r²SCAN+rVV10 predicts that rhombohedral CaSnSe2 (space group #166) has an enthalpy of formation of -1.3 eV atom⁻¹.
r²SCAN, with independent particles predicts that orthorhombic Mn2Co3Si (space group #65) has an optical constant k of the film at 365 nm of 3.34 and a real part of the film's complex refractive index at 365 nm of 3.05.
DFT (r2SCAN) predicts that monoclinic Y3Ag2Sn4 (space group #12) has a ρλ along the worst axis of 44.0 ×10⁻¹⁶ Ω m².
r²SCAN+rVV10 predicts that a PtSeS/gallium selenide van der Waals heterostructure has an E_bind of 13.38 meV/Å^2, a d_interlayer of 3.425 Å and a potential step due to the interface dipole of 0.148 eV.
DFT (r2SCAN) predicts that monoclinic Ca3Pu2TaN6 (space group #12) has a plasma frequency of 1.31 eV, a Fermi velocity vF (rms) of 1.55 ×10⁵ m/s, an electrical resistivity times electron MFP of 56.8 ×10⁻¹⁶ Ω m², a smallest intraband plasma frequency of 0.89 eV, a largest intraband plasma frequency of 1.88 eV and a resistivity scaling figure of merit ρλ for the best axis of 29.6 ×10⁻¹⁶ Ω m².
r²SCAN+rVV10 gives monoclinic Tl2Cd3Te4 (space group #15) an enthalpy of formation of -0.4 eV atom⁻¹.
DFT (r2SCAN) predicts that rhombohedral LaZn9In2 (space group #166) has an unsigned quadrupole coupling constant (QCC) of In of 122 MHz and a max. NQR freq. (In) of 20.4 MHz.
r²SCAN+rVV10 predicts that monoclinic Ag2ICl4 (space group #12) has a Bader partial charge averaged over Ag sites of 0.72 e, a Bader partial charge averaged over I sites of 0.48 e and a Bader partial charge averaged over Cl sites of -0.48 e.
rev-vdW-DF2 predicts that trigonal Hf3NbAl2C2 (space group #156) has a DOS near EF (about ±0.4 eV) of 0.343 states/eV per atom.
DFT (r2SCAN) predicts that tetragonal Ca3Ag2 (space group #127) has an Im ε_inter at ħω = 3 eV of 2.4 and an Im ε_inter at ħω = 5 eV of 2.7.
Boltzmann equation in PET-MAD, on a structure that the potential relaxed and DFT didn't predicts that orthorhombic PbYAlTe4 (space group #62) (temperature: 300) has a Tr(κL)/3 at 300 K (BTE, ML interatomic potential) of 0.83 W m⁻¹ K⁻¹, a phonon thermal conductivity in the direction of highest conductivity at 300 K from Boltzmann transport calculations with an ML potential of 0.99 W m⁻¹ K⁻¹, a lattice thermal conductivity along the least conductive direction at 300 K (BTE, machine-learned potential) of 0.60 W m⁻¹ K⁻¹, a lattice thermal conductivity anisotropy ratio κ_max/κ_min at 300 K (BTE, machine-learned potential) of 1.64, an isotopically pure mean κL at 300 K (MLIP, BTE) of 0.83 W m⁻¹ K⁻¹ and a MLIP-BTE average phonon linewidth normalized by frequency at 300 K of 2.43 %.
DFT-LDA gives tetragonal Cu2InAlSe4 (space group #121) an enthalpy of formation of -0.5 eV atom⁻¹.
DFT (r2SCAN) predicts that monoclinic Cd2ZnSe3 (space group #9) (temperature: 300, grain: 20) has a lattice thermal conductivity along the c axis at 300 K (BTE, r2SCAN) of 4.58 W m⁻¹ K⁻¹. As measured, Cd2ZnSe3 (alloy, P63mc) has a thermal conductivity of 2.449 W/(m K) (295 K, photopyroelectric diffusivity and effusivity).
DFT (r2SCAN) predicts that orthorhombic BaMgCdF6 (space group #74) has a me* (DOS) of 0.60 mₑ, an effective conduction band density of states (300 K) of 1.2e+19 cm⁻³, an energy difference between the first and second conduction bands of 2.43 eV, a valence-band hole effective mass of 5.1 mₑ, a density of states effective mass of holes of 13 mₑ and a Nv at 300 K of 1.2e+21 cm⁻³.
DFT (r2SCAN) gives CaAgGa6 (space group P4/mmm) a shortest Ga–Ga bond length of 2.44 Å, a minimum Ag–Ga interatomic distance of 2.64 Å and a minimum Ca–Ga interatomic distance of 3.37 Å.
DFT (r2SCAN) gives rhombohedral W7Cr (space group #166) a σ_abs/V for a small spherical nanoparticle in water at λ = 400–700 nm of 10 μm²/μm³ and a σ_abs/V for a small spherical nanoparticle in water at λ = 700–1350 nm of 4.9 μm²/μm³.
r²SCAN+rVV10 predicts that orthorhombic Rb5C6 (space group #20) has an enthalpy of formation of 0.0 eV atom⁻¹.
r²SCAN+SOC predicts that Pt2Ag (space group P-3m1) has a DOS near EF (about ±0.2 eV) of 0.870 states/eV per atom and a mean magnitude of the group velocity on the Fermi surface of 4.608 10⁵ m/s.
rMS-RPBEl gives monoclinic RhSnTe (space group #14) (remark: doubtful: the gap is so narrow that the bands may be inverted) a hole conductivity effective mass (directional harmonic mean) of 0.248 mₑ.
DFT (r2SCAN) gives rhombohedral Ca2PbZrO6 (space group #146) a ΔE_hull of 25 meV/atom, an atomization energy per atom of 5.73 eV atom⁻¹, a density of 5.77 g/cm3 and a DFT+SOC formation energy of -2.729 eV atom⁻¹.
r²SCAN+rVV10 gives triclinic C12H8CdN2O5 (space group #2) a theoretical energy gap of 2.8 eV.
r²SCAN+rVV10 predicts that tetragonal SrGaAlSe4 (space group #125) (at a temperature of 300 K) has a κL of 2.9 W m⁻¹ K⁻¹, a lattice contribution to thermal conductivity in the isotopically pure limit of 2.9 W m⁻¹ K⁻¹, a lattice thermal conductivity at a grain size of 100 nm of 2.0 W m⁻¹ K⁻¹, a lattice thermal diffusivity of 2.0 mm²/s, a ρc_v of 1.46 MJ/(m³ K) and a heat-capacity-weighted relative anharmonic linewidth (% of phonon frequency) of 1.2.
DFT (r2SCAN) gives cubic MgCuAuGa (space group #216) a R(450 nm) of 72 %, a R(550 nm) of 65 %, a R(633 nm) of 60 % and a R(650 nm) of 58 %.
DFT (r2SCAN) gives Rb3Zn2F9 (space group R-3c) an atomic volume of 16 Å³ per atom.